{"formula": "LaFeC", "sg": "C2/m", "xc": "r2SCAN meta-GGA", "mean Fe spin magnetic moment including the spin polarization it induces [μ_B]": 1.24}
{"formula": "AgScMo2O8", "sg": "P-3m1", "case": "conduction-band electrons", "xc": "HSE06 + spin-orbit coupling", "maximum PF/τ at 300 K [×10¹⁰ W/(m K² s)]": 23, "maximum PF/τ at 600 K [×10¹⁰ W/(m K² s)]": 42, "maximum PF/τ at 900 K [×10¹⁰ W/(m K² s)]": 47}
{"formula": "LiCN", "sg": "Pnma", "experimental value": "density 1.075 g/cm³ (298 K)", "xc": "r2SCAN meta-GGA", "energy above the hull (EAH) [meV per atom]": 308, "cohesive energy (E_coh) [eV/atom]": 4.99, "D_calc [g/cc]": 1.05}
{"formula": "CsWCl6", "sg": "C2/c", "xc": "r2SCAN+U+rVV10", "number of electrons in occupied 5p states per Cs atom": 6.0, "Cs 5p-band center vs. VBM (occupied states) [eV]": -6.66, "number of electrons in occupied 5d states per W atom": 4.1, "number of electrons in occupied 3p states per Cl atom": 5.4, "Cl 3p-band center vs. VBM (occupied states) [eV]": -2.47}
{"formula": "SrIrF5", "sg": "C2/c", "xc": "r2SCAN meta-GGA", "distance between the nearest iridium and fluorine atoms [Å]": 1.99, "distance between the nearest strontium and fluorine atoms [Å]": 2.35}
{"formula": "K2BaOsO4", "sg": "I-4m2", "xc": "r2SCAN meta-GGA", "conduction-band effective mass [mₑ]": 1.30}
{"formula": "C6H4PbS2", "sg": "P21/c", "xc": "r2SCAN + spin-orbit coupling", "valence-band spin splitting [meV]": 0.00, "valence-band linear Rashba/Dresselhaus spin-splitting coefficient [eV Å]": 0.00, "magnitude of the conduction-band spin splitting [meV]": 0.00, "conduction-band spin-splitting coefficient α [eV Å]": 0.00}
{"formula": "GeSi", "sg": "P-3m1", "experimental value": "Si0.5Ge0.5 (diamond-type random alloy, Fd-3m): highest zone-centre phonon 490 cm⁻¹ (film, 300 K, Raman scattering)", "xc": "r2SCAN meta-GGA", "remark": "without LO-TO splitting", "top zone-centre optical mode [1/cm]": 490}